DFT results

With DD-r2SCANH with spin-orbit coupling, we obtain for RbB3O5 (P41) a calculated band gap of 9.15 eV.
Calculations on ScGaN2 (P3m1) with PBE yield a calculated band gap of 2.01 eV.
With HSE06, we obtain for Rb2GeS3 (C2/m) a calculated band gap of 3.27 eV.
With HSE06, we obtain for TlBi(AsO4)2 (I-4m2) a calculated band gap of 2.36 eV.
With r2SCAN+rVV10, we obtain for RbSbSeS (Cc) a calculated band gap of 1.69 eV.
With HSE06, we obtain for TiSi3O8 (Immm) (on the lattice of SnSi3O8) a calculated band gap of 3.40 eV.
With GW (G₀W₀@LDA), we obtain for cubic SrCl2 (+1% biaxial strain in the (001) plane) a calculated band gap of 7.62 eV. In experiments on unstrained SrCl2 (Fm-3m), the band gap is 7.5 eV (Cl K and L2).
Calculations on Cs6MgSi8 (Pa-3) with HSE06 yield a calculated band gap of 2.31 eV.
Calculations on LiBa2AuSb2 (P-6m2) with HSE06 yield a calculated band gap of 0.11 eV.
Calculations on Cs3InSn4 (Cmc2_1) with r2SCAN yield a calculated band gap of 1.02 eV.
Calculations on KLi2BN2 (I4/mmm) (+1.5% biaxial strain in the (110) plane, other dimensions held) with r2SCAN yield a calculated band gap of 3.96 eV.
Calculations on Cr (Im-3m) (at 8 GPa) with PBE yield a calculated band gap of 0.00 eV. In experiments on Cr (bcc, Im-3m) at ambient pressure, the band gap is 0 eV (a metal, no gap).